Calculated properties

Q: What does r2SCAN give for amorphous Al54La46 oxide (remark: a learned potential made the glass)?
A: The static relative permittivity ε_r is 16.118.

Task: estimate the r2SCAN+rVV10 result for delta-gallium selenide (P63mc, hexagonal).
Answer: energy above the ground-state hull 0.0 meV/atom, E_coh 3.54 eV atom⁻¹ and volumetric mass density 5.03 g/cc
When GaSe (hexagonal, P63/mmc) is measured, the density is 5.03 g/cm³.

Q: What does r2SCAN give for Ba2ZrSnO6 (Fm-3m) (at 300 K)?
A: The frequency at 50% cumulative lattice thermal conductivity for 100 nm grains is 146 cm⁻¹ and the frequency at 90% cumulative lattice thermal conductivity for 100 nm grains is 310 cm⁻¹.

Q: What does r2SCAN+rVV10 give for Rb2UNp2Te6 (C2/m)?
A: The magnetic moment at the U site is 2.31 μB and the magnetic moment at the Np site is 3.77 μB.

Q: What does r2SCAN+rVV10 give for orthorhombic La2Zn3P4 (Pmn21, orthorhombic)?
A: The computed minimum direct band gap is 0.20 eV.

Task: estimate the r2SCAN result for a (210)-oriented surface of cubic perovskite cesium strontium fluoride (top layer half a plane of CsF, then SrF2).
Answer: surface formation energy 0.5 J m-2

Task: estimate the r2SCAN result for orthorhombic TmRuGe (Pnma, orthorhombic).
Answer: plasma frequency 3.12 eV, rms band velocity at the Fermi level 2.96 ×10⁵ m/s, figure of merit ρ_0λ 16.1 ×10⁻¹⁶ Ω m², minimum plasma energy ħω_p 2.23 eV, ω_p,max 3.95 eV and resistivity–mean free path product along the best axis 11.0 ×10⁻¹⁶ Ω m²

Q: What does r2SCAN give for monoclinic Zr6Sb2N (C2/m, monoclinic)?
A: The magnitude of the N quadrupole coupling constant is 0.506 MHz and the highest N NQR frequency is 0.433 MHz.

Task: estimate the r2SCAN+rVV10 result for C6H4Cl2N2NiS (Pmma).
Answer: electron m* (∥ b) 1.4 m0, electron m* (∥ c) 15 m0 and electron effective mass along the a axis 21 m0

Task: estimate the PBE0 result for tetragonal bismuth oxychloride (on the r2SCAN+rVV10 structure).
Answer: computed minimum direct band gap 4.81 eV
When BiOCl (P4/nmm) is measured, the smallest direct gap is 3.5 eV (298 K, optical absorption).

Task: estimate the r2SCAN + spin-orbit coupling result for monoclinic Ta2PdSe6 (C2/m, monoclinic) (remark: The undoped crystal's own electrons and holes change the coefficient by 10 μV/K or more up to 10²⁰ per cm³ at 300 K, up to 10²⁰ at 600 K and up to 10²¹ at 900 K, and the second set's often at heavier doping and lower temperature too. Those values, of which some even have their sign reversed, hang on the overlap, and on giving electrons and holes the same relaxation time. r2SCAN can close a real gap).
Answer: undoped Seebeck coefficient at 300 K in the density-of-states scattering model 15 μV/K, undoped Seebeck coefficient at 600 K in the density-of-states scattering model 34 μV/K and undoped Seebeck coefficient at 900 K in the density-of-states scattering model 36 μV/K

Task: estimate the PBEsol result for orthorhombic indium oxide (Pmma, orthorhombic).
Answer: mean atomic volume 13 Å3/atom
As measured, In2O3 (R-3c) has a volume of 12.61 Å³/atom (diffraction).

Q: What does PET-OMat-S (machine-learned potential) give for hexagonal Ni3In (P63/mmc, hexagonal) (+1.5% biaxial strain in the (11-20) plane)?
A: The lowest zone-centre optic mode frequency (negative when imaginary) is 79.21 cm⁻¹.

Q: What does r2SCAN give for monoclinic Li8Bi2PdO10 (C2/m, monoclinic)?
A: The number of 6s electrons per bismuth atom in filled states is 1.0, the normalized first moment of the occupied Bi 6s projected density of states about the VBM is -9.07 eV, the number of 6p electrons per bismuth atom in filled states is 1.1, the normalized first moment of the occupied Bi 6p projected density of states about the VBM is -4.50 eV, the number of 4d electrons per palladium atom in filled states is 8.5 and the normalized first moment of the occupied Pd 4d projected density of states about the VBM is -1.79 eV.

Q: What does r2SCAN give for rhombohedral CeZnPN (R-3m, rhombohedral)?
A: The energy above the ground-state hull is 0.0 meV/atom, the E_coh is 4.59 eV atom⁻¹ and the volumetric mass density is 6.04 g/cc.

Q: What does r2SCAN give for monoclinic Na6Si2Se7 (C2/c, monoclinic)?
A: The mean atomic volume is 26 Å3/atom.
Measurements on it find a volume of 25.80 Å³/atom (diffraction).